Crystal & Space group & Case & Method & Result & observed \\
\hline
NdGaO$_3$ & Pnma, No. 62 & - & r2SCAN & electronic contribution to the dielectric constant 4.46; lattice contribution to the static dielectric constant 15.8; index of refraction 2.11; birefringence 0.039; sub-gap reflectivity R 0.128; optical polarizability 7.40 Å³ per formula unit & electronic permittivity = 4.3 (along a, 295 K, infrared generalized ellipsometry) \\
hexagonal CaAl$_2$O$_4$ & - & - & r2SCAN & highest electromechanical coupling k² in the thickness-shear mode 6.2 %; largest effective transverse piezoelectric coefficient of a clamped film 0.29 C/m2; maximum energy harvesting figure of merit 1.0 GPa & - \\
CaAsP$_2$ & P$\bar{1}$, No. 2 & for T = 600 K & r2SCAN & Λ$_{median}$ of heat-carrying phonons 14 nm; median group velocity of heat-carrying phonons 3.0 km/s; median τ$_{ph}$ (heat carriers) 4.3 ps & - \\
C12H7BrCl2O3S & P-1 & - & r2SCAN & E$_g$ (r2SCAN, no SOC) 3.53 eV & - \\